First-principles data

AsFMgSr [P4/nmm] was studied in HSE06 hybrid DFT, where its computed minimum direct band gap equals 2.15 eV, its density equals 4.09 g/cm3 and its energy above the convex hull of competing phases equals 26 meV/atom. Within r²SCAN+U, NiTi7V7O24(PO4) [P1] is found to have a magnetic moment of 0.00 Bohr magnetons per atom. La7Pt2Zn [P4/mbm] was studied in r2SCAN meta-GGA, where its lanthanum 5d occupation number per atom equals 2.3, its mean energy of the filled lanthanum 5d states measured from the Fermi level equals -1.41 eV, its lanthanum 4f occupation number per atom equals 0.1, its mean energy of the filled lanthanum 4f states measured from the Fermi level equals -1.47 eV, its platinum 5d occupation number per atom equals 8.9 and its mean energy of the filled platinum 5d states measured from the Fermi level equals -3.57 eV. Cu2GaPt8 [C2/m] was studied in r2SCAN meta-GGA, where its platinum 5d occupation number per atom equals 9.0, its mean energy of the filled platinum 5d states measured from the Fermi level equals -3.41 eV, its copper 3d occupation number per atom equals 9.7, its mean energy of the filled copper 3d states measured from the Fermi level equals -2.35 eV, its gallium 4s occupation number per atom equals 1.2 and its mean energy of the filled gallium 4s states measured from the Fermi level equals -7.80 eV. Within r2SCAN meta-GGA, Mg3Ni2Sn2 [R-3m] is found to have an average QTAIM charge of Mg of 1.53 e, an average QTAIM charge of Ni of -1.44 e and an average QTAIM charge of Sn of -0.85 e. Ca6AlN5 [P63/mcm] was studied in r2SCAN meta-GGA, where its ratio of bulk modulus to shear modulus equals 2.28, its speed of longitudinal sound waves equals 6.81 km/s, its transverse sound velocity equals 3.59 km/s, its mean sound velocity v_m equals 4.01 km/s, its θ_D equals 462 K and its glass limit of κ_lat equals 1.2 W/m·K. IrTa14W [Cmmm] was studied in r2SCAN meta-GGA, where its W-site V_zz equals 25.5 ×10²¹ V/m². In experiments on CrCs2F6Na (R-3m), the volume is 17.06 Å³/atom (diffraction). Within r²SCAN+U, CrCs2F6Na [R-3m] is found to have an average volume per atom of 17.0 Å^3/atom.